K3ScCl6 (R-3) by GGA-PBEsol -> bulk modulus 17 GPa
HfTi5V2N4 (Pm) by HSE -> bulk modulus 235 GPa
tetragonal CaLa2GeN (P4/mmm) by r²SCAN -> bulk modulus 73 GPa
cubic Mn3SiB (Pm-3m) by r²SCAN -> bulk modulus 76 GPa
monoclinic europium(III) phosphate by HSE -> bulk modulus 122 GPa; vs experiment: bulk modulus = 127 GPa (polycrystal)
hexagonal La3RhAl3Ge2 (P-62m) by PET-MAD-S 1.6 (machine-learned potential) -> bulk modulus 68 GPa
orthorhombic La3Pd4P4 (Immm) by r²SCAN -> bulk modulus 116 GPa
orthorhombic CrPt5 (Cmmm) by r²SCAN+rVV10 -> bulk modulus 257 GPa
triclinic C10H4N2S6 (P-1) by r²SCAN+rVV10 -> bulk modulus 15 GPa
Sc8RuZn2 (C2/m) by r²SCAN -> bulk modulus 74 GPa
trigonal Ca4Pd2Ag3 (P-3m1) by r²SCAN -> bulk modulus 48 GPa
SrAg2RhF8 (P2/m) by r²SCAN -> bulk modulus 56 GPa